r²SCAN predicts that Li3H (R-3m) has a total magnetic moment per atom of 0.00 μB/atom. PBEsol gives AuScSn (P63/mmc, No. 194) a lowest zone-centre optic mode frequency (negative when imaginary) of -61.35 1/cm. r2SCAN+rVV10, from the optical spectrum gives Hg2Lu (P6/mmm, No. 191) a Drude plasma frequency of 6.31 eV. r2SCAN+rVV10 gives RbS2Sb (P-1, No. 2) a mean atomic volume of 29.3 A^3/atom. Measurements on RbS2Sb (P1) find a volume of 29.52 Å³/atom (diffraction).